Formula  Space group  Case  Theory  Remark  Result  observed
Co3Ti  R-3m, no. 166  -  r2SCAN  -  volume 11.6 Å³ per atom  Co3Ti (Pm-3m): volume = 11.38 Å³/atom (diffraction)
Cs2TaOF5  I4mm  -  r2SCAN+D3(BJ)-ATM  -  lowest optical phonon at the zone centre (negative if imaginary) 33.53 cm⁻¹; mean electronic relative permittivity 2.175; long-wavelength refractive index (mean over directions) 1.475; birefringence (extraordinary less ordinary index) 0.036  -
Cd2SeTe  Pmc21  (110) surface, 11.5 Å film  BLYP  -  calculated band gap 1.13 eV  -
TmRbO2  R-3m, no. 166  -  r2SCAN  -  field gradient Vzz (Rb) -14.1 ×10²¹ V/m²; field gradient's asymmetry (Rb) 0.00; quadrupole coupling size (Rb) 45.4 MHz; highest NQR line (Rb) 22.7 MHz  -
Pt2NbTi  Cmmm, no. 65  -  r2SCAN  -  sizes of spin moments (with spin-orbit coupling, Ti) 0.53 μB  -
CeSb3S6  P21/m, no. 11  -  r2SCAN+rVV10  -  energy above hull 10 meV/atom; cohesive energy 3.96 eV/atom; density 4.59 g/cm³; formation energy with spin-orbit coupling -0.831 eV/atom  -
Sr3GeO5  P4/ncc  at 300 K  r2SCAN  -  lattice thermal conductivity 2.3 W/(m K); isotopically pure lattice thermal conductivity 2.3 W/(m K); lattice thermal conductivity in 100 nm grains 2.0 W/(m K); lattice thermal diffusivity 1.0 mm²/s; isochoric heat capacity 2.21 MJ/(m³ K); heat capacity weighted anharmonic linewidth percent of frequency 3.6  -
Pd5Co  P-62m, no. 189  -  PBEsol  -  transverse speed of sound in a polycrystal 2.254 km/s; elastic Debye temperature 313.3 K  -
SrZr0.125Sn0.875O3  Pnma, no. 62  statistically disordered mixed crystal  r2SCAN  -  volume 13.3 Å³ per atom  -
sillenite-type Bi12SiO20  -  -  r2SCAN  -  bulk over shear modulus 1.83; longitudinal sound speed 3.25 km/s; transverse sound speed 1.83 km/s; mean sound speed 2.03 km/s; Debye temperature 238 K; minimum lattice thermal conductivity 0.59 W/(m K)  longitudinal speed of sound = 3.83 km/s (298 K)
VInO4-I  -  -  r2SCAN  -  highest mode slope 5.8 cm-1/GPa; highest mode Gruneisen parameter 0.79; least Gruneisen parameter of modes from 50 cm-1 -12.3; bulk modulus 132 GPa  VInO4 (CrVO4-type, Cmcm): bulk modulus = 69 GPa
Ni6Sc5Mg  Immm, no. 71  -  HSE06  -  volume 15.4 Å³ per atom  -
CsI  Fm-3m  -  HSE06  -  calculated band gap 4.99 eV  CsI (Pm-3m): band gap = 6.14 eV (at 9 K, by three-photon spectroscopy, on a single crystal)
monolayer antimonene on Ti(11-20)  -  -  r2SCAN+rVV10 with HSE06 band edges  the sheet didn't stay whole; this method failed a lab check: a barrier's change between two contacts, against spectra  electron barrier 1.24 eV; hole barrier 0.230 eV  -
ordered Zr2In0.5Ga0.5  P4/mcc, no. 124  -  r2SCAN  -  shear modulus 51.4 GPa; Young's modulus 133 GPa; Poisson ratio 0.29; density 7.01 g/cm³; hydrostatic bulk modulus 105 GPa; universal anisotropy index 0.56  -
Cr2GaNa3Se6  C2/m, no. 12  -  r2SCAN  -  energy above hull 43 meV/atom; cohesive energy 3.38 eV/atom; density 4.72 g/cm³  -
Sn3Au8La3  C2/m, no. 12  -  r2SCAN  -  nearest neighbours (Au–Sn) 2.66 Å; nearest neighbours (Au–Au) 2.77 Å; nearest neighbours (La–Au) 3.18 Å  -
Pt2NiRu  Fm-3m, no. 225  -  r2SCAN  doubtful  volume 14.2 Å³ per atom  -
Sc4MgRh3  P4/mmm  -  r2SCAN  -  width of hyperbolic range 0.00 eV; mean interband ε2 from 800 to 2500 nm 32  -
Sc3Zr2Cu3  Immm  -  r2SCAN  -  elastic constant (C11) 145 GPa; elastic constant (C12) 63.2 GPa; elastic constant (C13) 74.7 GPa; elastic constant (C22) 146 GPa; elastic constant (C23) 60.9 GPa; elastic constant (C33) 148 GPa  -
AlN  -  substitutional C on the Al site  HSE06  -  zero phonon line (hole capture at charge 0) 3.97 eV; relaxation energy (hole capture at charge 0) 1.44 eV; mean phonon energy (hole capture at charge 0) 74 meV; lower bound on the Huang Rhys factor (hole capture at charge 0) 19.5; classical barrier to nonradiative capture (hole capture at charge 0) 1.11 eV; emission peak if radiative (hole capture at charge 0) 2.53 eV  -
monoclinic GeP  C2/m  at 300 K  r2SCAN+rVV10  -  cubic forces at classical thermal displacements percent of harmonic 14; four phonon percent of heat carrying phonons scattering 7; tunnelling percent of conductivity 0.00  -
SrY2Si2S8  Cc  -  r2SCAN  -  nearest neighbours (Si–S) 2.10 Å; nearest neighbours (Y–S) 2.72 Å; nearest neighbours (Sr–S) 2.92 Å  -
Zn2NiAc  Cmcm, no. 63  -  r2SCAN  -  electrons per atom (filled shells, Ac 6d) 2.9; band centre from the Fermi level (filled shells, Ac 6d) -2.54 eV; electrons per atom (filled shells, Ac 5f) 0.6; band centre from the Fermi level (filled shells, Ac 5f) -2.15 eV; electrons per atom (filled shells, Ni 3d) 9.0; band centre from the Fermi level (filled shells, Ni 3d) -1.77 eV  -